r²SCAN predicts that tetragonal NbTaK2N4 (I-4, tetragonal) has a formation energy of -1.05 eV/atom.
GGA-PBE gives trigonal In2O3 (indium oxide) (P-3m1, trigonal) (remark: doubtful) a static dielectric constant of 45.7.
AM05 gives B4 magnesium sulfide (remark: without LO-TO splitting) a highest zone-center phonon frequency of 332 cm-1. Experimentally, MgS (Fm-3m) has a highest zone-centre phonon of 240 cm⁻¹ (infrared spectroscopy).
HSE06 defect energies with mass action gives a crystal of WS2 with niobium doping of 10^20.6 per cm³, thermally annealed at 425 °C following 1100 °C growth at anion share 0.75 under hydrogen at 10^−3.5 bar (remark: hydrogen from H2 or its compound with the anion, whichever gives it the lower chemical potential) a log10 of the holes per cm³ of 20.60 and a supersaturation of -0.0189 eV.
PBEsol0 predicts that rock-salt barium sulfide has a theoretical smallest direct gap of 3.811 eV. Measurements on BaS (Fm-3m) find a smallest direct gap of 3.94 eV (NaCl structure, 2 K, at X).
r²SCAN gives hexagonal PdBaP (P63/mmc, hexagonal) a density of 6.23 g/cm³, an energy above competing phases of 32 meV/atom, a cohesive energy of 4.25 eV/atom and a states at Fermi level of 0.50 per eV per atom.
r²SCAN predicts that orthorhombic ReSrO3 (Pnma, orthorhombic) has a volume of 12.7 Å³/atom.
r²SCAN gives LaZnSb2 (P4/nmm) a density of 6.98 g/cm³, an energy above competing phases of 65 meV/atom and a states at Fermi level of 0.35 per eV per atom.
a learned potential, harmonic, on a structure that the potential relaxed and DFT didn't gives V7O15 (P1) a lowest optical phonon at Γ (negative if imaginary) by a learned potential of 53 cm⁻¹, a highest phonon at Γ without the LO shift by a learned potential of 1054 cm⁻¹, a lowest phonon among the waves that double the cell (negative if imaginary) by a learned potential of 42 cm⁻¹, a most imaginary phonon (negative, or 0 if there is none) by a learned potential of 0 cm⁻¹, a top of the phonon spectrum by a learned potential of 1061 cm⁻¹ and a mean phonon frequency by a learned potential of 408 cm⁻¹.
DD-r2SCANH with spin-orbit coupling gives monoclinic SnCs2ICl3 (Cm, monoclinic) an excess of the least direct gap over the band gap by DD-r2SCANH of 0.03 eV.
r²SCAN gives hexagonal Ni2SrGe (P63/mmc, hexagonal) a phonon-limited resistivity at 300 K of 11.4 μΩ cm.
GGA-PBE gives tetragonal Ga2NaGe2 (I4/mmm, tetragonal) a net magnetic moment of 0.00 μB/atom.
HSE predicts that triclinic Rb3AsTe3 (P-1, triclinic) has a theoretical least direct gap of 2.20 eV.
r²SCAN gives hexagonal Pt2LaSrSb2 (P63/mmc, hexagonal) a density of 9.00 g/cm³, an energy above competing phases of 9 meV/atom, a cohesive energy of 4.91 eV/atom and a states at Fermi level of 0.41 per eV per atom.
DFT-LDA gives c-Zr3N4 (I-43d) a hole mass (harmonic mean over directions) of 0.773 m_e.
GLLB-SC predicts that rhombohedral ZnMgSe2 (R-3m, rhombohedral) (+3.38% [11-20]/[0001] shear strain) has a theoretical band gap of 1.16 eV.
DFT-LDA gives a sheet of γ-indium monoselenide (R3m, rhombohedral) (2-layer-thick film) a cleavage energy of 0.17 J/m2.
r²SCAN predicts that orthorhombic CoMnSi (Ima2, orthorhombic) has a density of 6.60 g/cm³, an energy above competing phases of 8 meV/atom, a cohesive energy of 4.66 eV/atom and a states at Fermi level of 0.27 per eV per atom.
r²SCAN predicts that ThSnS (P4/nmm) has a net magnetic moment of 0.00 μB/atom.
Boltzmann equation in PET-MAD, on a structure that the potential relaxed and DFT didn't predicts that orthorhombic AgNa3O2 (Ibam, orthorhombic) (temperature: 300) has a mean lattice thermal conductivity at 300 K by the Boltzmann equation in a learned potential of 4.32 W/(m K), a lattice thermal conductivity in its best direction at 300 K by the Boltzmann equation in a learned potential of 4.81 W/(m K), a lattice thermal conductivity in its worst direction at 300 K by the Boltzmann equation in a learned potential of 3.61 W/(m K), a ratio of the best direction's lattice thermal conductivity to the worst's at 300 K by the Boltzmann equation in a learned potential of 1.33, a mean lattice thermal conductivity with one isotope of each element at 300 K by the Boltzmann equation in a learned potential of 4.33 W/(m K) and a mean width of the phonons, as a share of their frequency, at 300 K by the Boltzmann equation in a learned potential of 3.4 %.
r²SCAN predicts that the (110) facet of cubic PtLi2Sb (F-43m, cubic) has a surface energy of 0.73 J/m2.
r²SCAN gives rhombohedral Cr4Mn2Se7S (R3m, rhombohedral) a theoretical least direct gap of 1.09 eV.
PET-OMat-S (machine-learned potential) predicts that cubic NiHfGe (F-43m, cubic) (-2.4% (001) biaxial strain) has a volume of 16.1 Å³/atom.
r2SCAN+rVV10 predicts that tetragonal PTeO4F (P4/n, tetragonal) has a density of 4.19 g/cm³, an energy above competing phases of -27 meV/atom and a cohesive energy of 4.59 eV/atom.
SevenNet-l3i5 (machine-learned potential) predicts that ZrSiC2 (R3m) has a formation energy of 0.08 eV/atom.
r2SCAN+rVV10 gives BaTh2Se4S2 (Immm) a density of 6.59 g/cm³, an energy above competing phases of 86 meV/atom, a cohesive energy of 5.51 eV/atom and a states at Fermi level of 0.15 per eV per atom.
r²SCAN gives IrCu (P-6m2) a lowest optical phonon at the zone centre (negative if imaginary) of 103.6 cm⁻¹, a resistivity from phonons at 300 K (in the basal plane) of 19.27 μΩ cm, a resistivity from phonons at 300 K (along c) of 37.60 μΩ cm, an electron-phonon coupling constant λ of 0.551 and an electrons' mean free path at 300 K of 3.323 nm.
r²SCAN gives orthorhombic GaLi3Cs2O4 (Ibam, orthorhombic) a density of 4.70 g/cm³, an energy above competing phases of -26 meV/atom and a cohesive energy of 3.95 eV/atom.
GGA-PBE gives trigonal TiHf4N4Cl (P-3m1, trigonal) (spin-paired calculation) a formation energy of -1.58 eV/atom.
r²SCAN gives trigonal SnSiP (P-3m1, trigonal) a spin polarisation of the current, negative for the minority spin of 0.0 %, a lowest plasma frequency of any direction of 0.79 eV, a highest plasma frequency of any direction of 6.00 eV, a resistivity times mean free path of 21.8 10⁻¹⁶ Ω m², a resistivity times mean free path, along the best axis of 14.8 10⁻¹⁶ Ω m² and a resistivity times mean free path, along the worst axis of 375.6 10⁻¹⁶ Ω m².
a learned potential, quasi-harmonic to first order, on a structure that the potential relaxed and DFT didn't gives hexagonal Bi3CoZr5 (P63/mcm, hexagonal) a mean linear thermal expansion at 300 K by a learned potential of 10.6 10⁻⁶/K, a mean linear thermal expansion from 300 to 1000 K by a learned potential of 10.9 10⁻⁶/K, a mean Grüneisen parameter at 300 K by a learned potential of 1.92, a thermal pressure coefficient at 300 K by a learned potential of 3.58 MPa/K, a thermal expansion along a at 300 K by a learned potential of 9.4 10⁻⁶/K and a thermal expansion along b at 300 K by a learned potential of 9.4 10⁻⁶/K.
AMSET without the carriers' screening of phonons (r2SCAN's bands fitted to HSE06's, with spin-orbit coupling) predicts that monoclinic RhCoLi2S4 (P2/m, monoclinic) (temperature: 300, bands: hse06, carriers: holes, doping: 19) has a Seebeck coefficient with 10¹⁹ holes per cm³ at 300 K by AMSET of 373 μV/K and a peak power factor with holes at 300 K by AMSET of 23.3 μW/(cm K²).